The element bromine has a first ionization energy of 11.81 eV. Tables give the first ionization energy of xenon as 12.13 eV. The first ionization energy of iron is 7.90 eV. The first ionization energy of antimony is 8.61 eV. The measured first ionization energy of yttrium is 6.22 eV. Gadolinium's first ionization energy is 6.15 eV.